{"formula": "Ba2Co2O5", "sg": "C2/c", "xc": "r²SCAN+U", "ρ_calc [g/cm³]": 5.51}
{"formula": "diamond cubic Si", "sg": "Fd-3m", "case": "at 3 GPa", "xc": "DFT-LDA", "average high-frequency dielectric constant": 13.25, "static refractive index n(0) averaged over directions": 3.640, "double refraction (n_e − n_o)": 0.000, "measured": "Si (Fd-3m) at ambient pressure: refractive index 3.45 (300 K); Si (cubic, Fd-3m) at ambient pressure: electronic permittivity 11.7"}
{"formula": "Ba5Ti3O11", "sg": "Amm2", "xc": "r²SCAN", "ρ_calc [g/cm³]": 5.96, "decomposition energy (negative if stable) [meV/atom]": 8, "cohesive energy of the solid [eV/atom]": 6.23}
{"formula": "GdNb2B6", "sg": "P6/mmm", "xc": "r²SCAN", "bulk modulus B_0 [GPa]": 241}
{"formula": "VWC", "sg": "I-4m2", "xc": "GGA-PBEsol", "V/N [Å³ per atom]": 11.6}
{"formula": "Mg6AlSn", "sg": "P-6m2", "case": "+1.5% biaxial strain in the (11-20) plane", "xc": "DFT-LDA", "electronic DOS in a window of about ±0.2 eV centered on the Fermi energy [states/eV per atom]": 0.364}
{"formula": "A15 V3Si", "sg": "Pm-3n", "xc": "GGA-PBEsol", "ρ_calc [g/cm³]": 5.971, "mean distance to the closest neighbouring atom [angstrom]": 2.394, "length of lattice vector a [angstrom]": 4.651, "average nearest-neighbor distance at the 12-coordinate Si site [angstrom]": 2.600, "measured": "density 5.67 g/cm³ (X-ray), a = 4.723 Å (A15, with 0.4% Fe, Mn)"}
{"formula": "Na3ScMoO5", "sg": "C2/m", "xc": "r²SCAN", "V/N [Å³ per atom]": 11.5}
{"formula": "WMoC2", "sg": "P-6m2", "xc": "r²SCAN", "electronic DOS in a window of about ±0.2 eV centered on the Fermi energy [states/eV per atom]": 0.165, "⟨v_F⟩ [10⁵ m/s]": 5.530, "directionally averaged bare plasma frequency [eV]": 3.667, "Drude ħω_p (ab-plane component) [eV]": 3.807, "intraband plasma frequency ω_p (E ∥ c) [eV]": 3.369, "mean ρ_0 × λ over crystal directions [10⁻¹⁶ Ω m²]": 21.26}
{"formula": "Zn2SeTe", "sg": "P-4m2", "case": "at 4 GPa", "xc": "PBE0@PBE", "theoretical smallest direct gap [eV]": 2.777, "measured": "ZnSe0.5Te0.5 (alloy, F-43m) at ambient pressure: band gap 2.12 eV"}
{"formula": "HfSnS4", "sg": "I-4", "xc": "PET-OMAD-S (machine-learned potential)", "Voigt–Reuss–Hill shear modulus [GPa]": 7.32, "Young's modulus E in the Hill approximation [GPa]": 18.31, "elastic constant C11 [GPa]": 19.70, "elastic constant C12 [GPa]": 2.79, "elastic constant C13 [GPa]": 12.66, "elastic constant C33 [GPa]": 25.22}
{"formula": "ZrReP", "sg": "Pnma", "xc": "r²SCAN", "formation energy per atom [eV/atom]": -0.91}
{"formula": "Rb2AgF", "sg": "R-3m", "xc": "HSE", "theoretical band gap E_g [eV]": 0.65}
{"formula": "zinc blende HgTe", "xc": "r²SCAN", "V/N [Å³ per atom]": 35.6, "measured": "volume 33.85 Å³/atom (diffraction)"}
{"formula": "ThOCl2", "sg": "P21/m", "xc": "r²SCAN+rVV10", "static dielectric constant": 12.7}
{"formula": "Cs2ZrF6", "sg": "P-3m1", "xc": "r²SCANh", "V/N [Å³ per atom]": 19.6, "measured": "volume 19.81 Å³/atom (diffraction)"}
{"formula": "RbLiZnCl4", "sg": "I-4", "xc": "r²SCANh", "theoretical minimum direct band gap [eV]": 6.38, "ρ_calc [g/cm³]": 2.48, "decomposition energy (negative if stable) [meV/atom]": 6}
{"formula": "1T-SnS2", "xc": "r²SCAN+rVV10", "m*_DOS,e [m_0]": 1.73, "lightest principal electron mass [m_0]": 0.37, "m*_e along the heaviest axis [m_0]": 0.93, "energy separation to the next conduction band at the CBM [eV]": 3.42, "valence-band DOS effective mass [m_0]": 5.68, "effective hole mass m_h* along the direction of smallest mass [m_0]": 0.49}
{"formula": "NiF3", "sg": "R-3", "case": "double counting: following, kelvin: 600", "xc": "PBEsol+DMFT at 600 K with no U on the anions", "share of the density of states projected onto magnetic ions at the poorer gap edge in dynamical mean-field theory (0 if there is no gap or a wide band sets it) [%]": 5}
{"formula": "TlICl", "sg": "I4/mmm", "xc": "HSE", "theoretical band gap E_g [eV]": 2.45}
{"formula": "TlPb2BiO4", "sg": "Cmm2", "xc": "r²SCAN+rVV10", "ρ_calc [g/cm³]": 9.31, "cohesive energy of the solid [eV/atom]": 3.99}
{"formula": "B2 NbRu", "sg": "Pm-3m", "xc": "r²SCAN", "ρ_calc [g/cm³]": 10.17, "cohesive energy of the solid [eV/atom]": 6.58, "N(E_F) [per eV per atom]": 1.26}
{"formula": "CsScSn", "sg": "P63/mmc", "xc": "r²SCAN", "total magnetic moment per atom [μ_B/atom]": 0.00}
{"formula": "AgI", "sg": "P63/mmc", "xc": "r²SCAN+rVV10", "static dielectric constant": 17.8, "measured": "AgI (sphalerite, F-43m): static permittivity 10"}
{"formula": "RhPtAs", "sg": "Pnma", "xc": "r²SCAN", "ρ_calc [g/cm³]": 13.26, "cohesive energy of the solid [eV/atom]": 4.94, "N(E_F) [per eV per atom]": 0.28}
{"formula": "As", "sg": "P6/mmm", "xc": "GGA-PBE", "total magnetic moment per atom [μ_B/atom]": 0.00}
{"formula": "Al3InSb4", "sg": "P-43m", "xc": "GGA-PBEsol", "remark": "doubtful", "static dielectric constant": 14.9}
{"formula": "SnGeF4", "sg": "P21", "case": "two-dimensional (2D) nanosheet, 1 layer", "xc": "rVV10", "energy of cleavage [J/m2]": 0.46}
{"formula": "Zr5BeSb3", "sg": "P63/mcm", "xc": "r²SCAN", "ρ_calc [g/cm³]": 7.51, "cohesive energy of the solid [eV/atom]": 5.23, "N(E_F) [per eV per atom]": 0.377}
{"formula": "Zr2N2O", "sg": "I4/mmm", "xc": "GGA-PBEsol", "average high-frequency dielectric constant": 5.934, "static refractive index n(0) averaged over directions": 2.436}
{"formula": "BaFe4O7", "sg": "P-31c", "xc": "r²SCAN linear response", "magnon bandwidth from linear-response theory [meV]": 177, "Curie-Weiss temperature from linear response [K]": -1257, "linear-response magnon speed [km/s]": 41.3}
{"formula": "CdCl2-type CdBr2", "sg": "R-3m", "case": "at 2 GPa", "xc": "DFT-LDA", "theoretical band gap E_g [eV]": 2.36, "measured": "CdBr2 (R-3m) at ambient pressure: band gap 4.5 eV"}